r2SCAN run on KTbP4O12 (P21) finished: high-frequency dielectric constant ε∞ = 2.59, ionic contribution to the dielectric constant = 4.06, refr. index = 1.61, Δn = 0.019, R (below Eg) = 0.054, electronic polarizability = 19.6 Å³ per formula unit
PBE run on ErPt3 (Pm-3m) finished: formation energy = -1.05 eV per atom [measured: formation enthalpy -374.4 kJ/mol (powder, direct synthesis calorimetry)]
r2SCAN + spin-orbit coupling run on HfNbMn (Imma) finished: magnetic anisotropy constant K = 1.19 MJ/m³, magneto-crystalline anisotropy energy E_MCA = 0.40 meV per magnetic atom
r2SCAN + spin-orbit coupling run on LiZnN (F-43m), electrons finished: maximum PF/τ at 300 K = 1.5 ×10¹⁰ W/(m K² s), maximum PF/τ at 600 K = 4.1 ×10¹⁰ W/(m K² s), maximum PF/τ at 900 K = 7.4 ×10¹⁰ W/(m K² s)
PBEsol run on La3ScO6 (R-3) finished: frequency of the highest optical mode at Γ in the computed cell = 557.4 cm^-1
DD-r2SCANH run on CsRbBr2F4 (R-3m) finished: calculated direct gap Eg,dir = 7.497 eV
r2SCAN run on Ag3PS3 (P21/c) finished: mean Bader atomic volume of silver = 19.6 Å3, mean Bader atomic volume of phosphorus = 18.9 Å3, mean Bader atomic volume of sulfur = 23.3 Å3
r2SCAN run on TaReSi (P-62m) finished: reflection dip wavelength λ_dip = 730 nm, reflectance at the dip = 43 %
HSE06 run on MnPt7Si2 (I4/mmm), (100) surface, 5.9 Å film (remark: not the ground state) finished: calculated bandgap = 0.00 eV
HSE06 run on TiMnSn2O8 (Immm) finished: magnetization M = 0.25 μ_B/atom
r2SCAN+U run on sarcopside-type Ni3(PO4)2, 600 K finished: frequency below which phonons contribute 50% of κL in 100 nm grains = 86 cm^-1, frequency below which phonons contribute 90% of κL in 100 nm grains = 189 cm^-1
r2SCAN+rVV10 with HSE06 band edges run on C2/m Al2O3(100) on Fm-3m BaS(100) finished: valence band offset ΔEv (positive if lower in BaS) = -2.67 eV, conduction band offset ΔEc (positive if lower in BaS) = 0.904 eV
r2SCAN run on KEuO2 (P63/mmc), 151Eu Mössbauer spectrum finished: Eu isomer shift δ (vs. EuF3) = 1.5 mm/s
r2SCAN+rVV10 run on Y4GeAsTe2 (P2/m) finished: density of states at the Fermi level = 0.26 per eV per atom
HSE06 run on Li4NiWO6 (C2) finished: calculated minimum direct band gap = 3.99 eV, calculated band gap in the presence of spin-orbit coupling = 3.87 eV
r2SCAN run on trirutile-type Al2TeO6, (110) surface, top layer 3 O, then Al4Te2O6, from the bulk band edges finished: valence band maximum below the vacuum level = 8.44 eV
r2SCAN run on amorphous Ca54B24Si15Zr7 (remark: a learned potential made the glass) finished: density d = 2.16 g cm⁻³
r2SCAN run on Fe2Al3Si3 (P21/c), at 300 K finished: frequency at which the normalised accumulated lattice thermal conductivity reaches 50% = 55 cm^-1, frequency at which the normalised accumulated lattice thermal conductivity reaches 90% = 181 cm^-1
r2SCAN run on LaCuO3 (P4/mbm) finished: main component Vzz of the EFG tensor at La = 13.1 ×10²¹ V/m², La-site field-gradient asymmetry parameter = 0.08, magnitude of CQ(La) = 65.4 MHz, highest ν_NQR(La) = 14.0 MHz, main component Vzz of the EFG tensor at Cu = 0.03 ×10²¹ V/m², Cu-site field-gradient asymmetry parameter = 0.00
r2SCAN + spin-orbit coupling run on Ca2Cr(PO4)2·2H2O (P-1) finished: orbital moment per Cr atom for M ∥ [0.42 1 0.45] = -0.033 μ_B
PBEsol run on Co2AuSn (P4/mmm), +1% (100) biaxial strain finished: average volume per atom = 14.2 Å^3/atom
r2SCAN+rVV10 with HSE06 band edges run on BaYCuTe3 (Cmcm), La_Ba defect, in the growth limit that most favours this defect finished: formation energy at the VBM for charge state +1 = -0.18 eV, formation energy at the VBM for charge state 0 = 0.95 eV
r2SCAN with HSE06 band edges run on Ag8GeS6 (Pna21), Cl_S defect, crystallographic site 4a located at 0.12, 0.27, -0.01 finished: (0/+) defect level above the top of the valence band = 1.52 eV, (0/+) defect level below the bottom of the conduction band = 0.01 eV
r2SCAN run on ZrTaCo2 (Amm2) finished: distance between the nearest tantalum and cobalt atoms = 2.58 Å, distance between the nearest zirconium and cobalt atoms = 2.59 Å
MACE-MPA-0 (machine-learned potential) run on ZrTiCu (P4/nmm) finished: wavenumber of the lowest-lying optical phonon at the Brillouin zone centre (negative if imaginary) = 81.41 cm^-1
r2SCAN run on Au8Ge2Bi (C2/m) finished: distance between the nearest gold and germanium atoms = 2.52 Å, shortest Au–Au distance = 2.71 Å, distance between the nearest gold and bismuth atoms = 3.07 Å
r2SCAN run on ZrPd4In3 (P4/mmm) finished: reflection dip wavelength λ_dip = 670 nm, reflectance at the dip = 39 %
HSE06 run on BaSr2ZrAl2O9 (P-3m1), -0.5% (0001) biaxial strain finished: calculated bandgap = 0.00 eV
r2SCAN+rVV10 and r2SCAN run on KAs4O6I (P6/mmm) finished: frequency ω of the strongest infrared-active mode = 560 cm^-1, integrated IR intensity (strongest peak) = 6337 km/mol, sum of infrared (IR) band intensities = 8500 km/mol, max. polar LO freq. = 699 cm^-1
r2SCAN run on EuBi2O4Cl (P4/mmm), 300 K finished: κph = 7.2 W/(m K), kL (no isotope scattering) = 7.3 W/(m K), lattice thermal conductivity at a grain size of 100 nm = 5.5 W/(m K), phonon thermal diffusivity = 3.5 mm²/s, CV = 2.09 MJ/(m³ K), mode-heat-capacity-weighted average anharmonic linewidth as a percentage of frequency = 2.5
r2SCAN run on Pd6PtZn5 (Immm) finished: ε2 at 3 eV excluding the intraband (Drude) term = 10, ε2 at 5 eV excluding the intraband (Drude) term = 5.4
r2SCAN run on Ba2NiSn3 (Fmmm) finished: volume-normalized absorption cross section of a small nanosphere in water (400–700 nm) = 17 μm²/μm³, volume-normalized absorption cross section of a small nanosphere in water (700–1350 nm) = 7.1 μm²/μm³